Computed values

Compound & Space group & System & experimental value & Method & Calculated bandgap [eV] \\
\hline
K$_3$Sr$_2$TcO$_6$ & C2/m & - & - & HSE06 & 1.8 \\
Ta$_3$Hg & Pm$\bar{3}$n & - & - & HISS & 0.0 \\
γ-Hf(H$_2$PO$_4$)(PO$_4$)·2H$_2$O & - & - & - & HSE06 & 7.3 \\
YPtSb & F-43m & - & band gap 0.16 eV (high-temperature resistivity) & SCAN & 0.1 \\
chalcopyrite silver gallium selenide & - & - & band gap 1.8 eV (chalcopyrite, 298 K) & r²SCAN50 & 3.9 \\
ZrPdAl$_5$ & P4/mmm & - & - & r2SCAN & 0.0 \\
magnesium dimolybdate & P2$_1$/c & - & - & r2SCAN & 4.0 \\
La$_2$Ti$_4$Pd$_3$Rh & Amm2 & - & - & HSE06 & 0.0 \\
Na2TeO4 & Cmcm & - & - & LDA & 2.1 \\
KTl$_2$SbI$_6$ & R3 & - & - & r²SCAN+rVV10 & 2.6 \\
ordered Rb$_{0.5}$Na$_{2.5}$As & Immm & -1% biaxial strain parallel to (010) & - & PBEsol+D3 & 0.0 \\
ThSn$_2$N & P4/nmm & - & - & r²SCAN+rVV10 & 0.0 \\
Ti$_3$VW & P$\bar{1}$ & - & - & r2SCAN & 0.0 \\
CS2 & Cmce & at 1 GPa & - & rVV10 & 2.4 \\
Li2SiSe3 & Cmc21 & - & - & revPBE0 & 4.1 \\
magnesium polonide & F$\bar{4}$3m & - & - & r²SCAN+rVV10 & 1.7 \\
wurtzite cadmium sulfide & - & - & band gap 2.42 eV (bulk) & AM05 & 1.2 \\
Y$_{15}$Ag$_{16}$ScSe$_{32}$ & P1 & - & - & HSE06 & 2.1 \\
CdI2-type vanadium ditelluride & - & shear strain of +6.75% between the [1$\bar{1}$00] and [11$\bar{2}$0] directions & - & HSE06+D3(BJ) & 0.0 \\
KBeP & Pnma & - & - & HSE06 & 2.8 \\
Ti2Co5NiAl4 & I4/mmm & +1% uniaxial strain along [001] & - & HISS & 0.0 \\
LiPdGaF$_6$ & P$\bar{3}$1c & - & - & HSE06 & 4.4 \\
RaSr2(O2)3 & P-1 & - & - & HSE06 & 4.6 \\
Li$_2$Tl$_2$STe$_3$ & C2 & - & - & DD-r²SCANH & 1.4 \\
B2 iron monosilicide & - & - & FeSi (cubic, P213): band gap 0.06 eV (approximate, below 100 K; gap closes at higher temperature) & OFR2 & 0.0 \\
silver gallium telluride & I4/mcm & - & AgGaTe2 (chalcopyrite, I-42d): band gap 1.32 eV (300 K) & TPSS & 0.0 \\
stannite copper cadmium tin sulfide & - & +1% uniaxial deformation along [100] & unstrained Cu2CdSnS4 (tetragonal, I-42m): band gap 1.38 eV & LDA & 0.0 \\
GaAlSe$_3$ & Cmc2$_1$ & two-dimensional structure, 3L & - & GW (G0W0 from r²SCAN) & 3.1 \\
Cd$_4$Zn$_2$Se$_5$Te & P3m1 & - & - & PBE0 & 1.4 \\
HfTiRh6In4 & Amm2 & - & - & vdW-DF-C09 & 0.0 \\
Sc$_3$RuGa$_2$Zn$_3$ & P$\bar{6}$2m & - & - & PBEsol & 0.0 \\
TiNb$_2$Ga$_2$ & P4/mbm & - & - & optB88-vdW & 0.0 \\